Y6ZnTe2 (Pnma) was studied in r2SCAN+rVV10, where its energy above hull equals 0.0 meV/atom, its cohesive energy equals 4.45 eV/atom, its states at Fermi level equals 0.57 per eV per atom, its unenhanced Sommerfeld coefficient equals 12.06 mJ/(mol K²), its density equals 5.54 g/cm³ and its formation energy with spin-orbit coupling equals -0.809 eV/atom. NiRh3In4 (I4/mmm, no. 139) was studied in r2SCAN, where its energy above hull equals 50 meV/atom, its cohesive energy equals 4.22 eV/atom, its states at Fermi level equals 0.53 per eV per atom, its unenhanced Sommerfeld coefficient equals 10.00 mJ/(mol K²) and its density equals 10.6 g/cm³. Within r2SCAN, LaNiC2 (Amm2, no. 38) is found to have an energy above hull of 0.0 meV/atom, a cohesive energy of 6.30 eV/atom, a states at Fermi level of 0.51 per eV per atom, an unenhanced Sommerfeld coefficient of 4.76 mJ/(mol K²) and a density of 6.61 g/cm³. Experimentally, it has a Sommerfeld coefficient of 7.72 mJ/(mol K²) (from 3.5 to 20 K, from the heat capacity, on a polycrystal). Y2ZnPd3 (R-3m, no. 166) was studied in PBEsol+DMFT, where its electronic heat capacity coefficient γ equals 6.990 mJ/(mol K²). KRuO3 (P21/m, no. 11) was studied in PBEsol+DMFT, where its electronic heat capacity coefficient γ equals 15.330 mJ/(mol K²). NbPt (Pmma) was studied in PBEsol+DMFT, where its electronic heat capacity coefficient γ equals 4.240 mJ/(mol K²). Within r2SCAN, Ti6Sn2N (Fm-3m, no. 225) is found to have an energy above hull of 55 meV/atom, a cohesive energy of 5.09 eV/atom, a states at Fermi level of 0.47 per eV per atom, an unenhanced Sommerfeld coefficient of 9.99 mJ/(mol K²), a density of 6.18 g/cm³ and a formation energy with spin-orbit coupling of -0.711 eV/atom. VGa (Cmcm, no. 63) was studied in PBEsol+DMFT, where its electronic heat capacity coefficient γ equals 3.728 mJ/(mol K²).